Formula & Space group & System & experiment & Functional & Result \\
\hline
sodium niobium oxide (NaNbO₃) & #62 & - & NaNbO3 (Pbcm): smallest direct gap 4.45 eV (295 K, spectroscopic ellipsometry) & DFT (r2SCAN) & calculated direct band gap 2.51 eV \\
ZnNi₂LaSi & #107 & - & - & DFT (r2SCAN) & volume per atom 16.9 A^3/atom \\
Ru4Ir3 & P3m1 & -0.75% uniaxial strain along [11-20] & - & DFT (PBEsol) & volume per atom 13.6 A^3/atom \\
FeCsTe₂ & #119 & - & - & r²SCAN+rVV10 & maximum local magnetic moment 3.43 Bohr magnetons; saturation magnetization 0.00 T \\